Laboratory data

According to lab measurements, KCa10P7O28 (R3c, hexagonal axes, Z = 6, 295 K, diffraction) has a cell volume V of 3530 Å³.
In the laboratory, (NH4)H2PO4 (H2_2 (KH2PO4 type), I-42d, 48 atoms per cell) shows a cell volume V of 425 Å³.
According to lab measurements, BCl3 (P63/m, 8 atoms per cell, diffraction) has a cell volume V of 210 Å³.
In the laboratory, Nd2Zr2O7 (cubic pyrochlore, Fd-3m, 88 atoms per cell, 300 K, powder x-ray diffraction) shows a cell volume V of 1220 Å³.
In the laboratory, HoAl3 (R-3m, hexagonal axes, Z = 9, diffraction) shows a cell volume V of 683 Å³.
In the laboratory, CsTa3Se2O12 (P-3m1, 18 atoms per cell, 293 K, diffraction) shows a cell volume V of 278 Å³.
In the laboratory, ZrGaPd2 (Fm-3m, 16 atoms per cell, polycrystal, powder XRD) shows a cell volume V of 259 Å³.
In the laboratory, Ho2Ni3Si5 (Ibam, Z = 4, polycrystal, 10 K, neutron powder diffraction just above the Néel point) shows a cell volume V of 590 Å³.
In the laboratory, Eu3Fe5O12 (Ia-3d, 160 atoms per cell, diffraction) shows a cell volume V of 1950 Å³.
In the laboratory, Yb5Ge4 (Pnma, Z = 4, diffraction) shows a cell volume V of 860 Å³.
According to lab measurements, C8H3BO2 (P-6m2, 42 atoms per cell, diffraction) has a cell volume V of 660 Å³.
According to lab measurements, ThO2 (C1 (fluorite), Fm-3m, Z = 4) has a cell volume V of 174 Å³.
According to lab measurements, Ba (bcc, Im-3m, 2 atoms per cell, 298 K, average of several determinations, X-ray diffraction) has a cell volume V of 127 Å³.
According to lab measurements, Ba2Sm2Fe4O11 (Pmna, 38 atoms per cell, diffraction) has a cell volume V of 480 Å³.
According to lab measurements, Mg2Si (Fm-3m, Z = 4, 300 K) has a cell volume V of 255 Å³.
According to lab measurements, Mg2NCl (R-3m, hexagonal axes, 12 atoms per cell, powder X-ray diffraction) has a cell volume V of 168 Å³.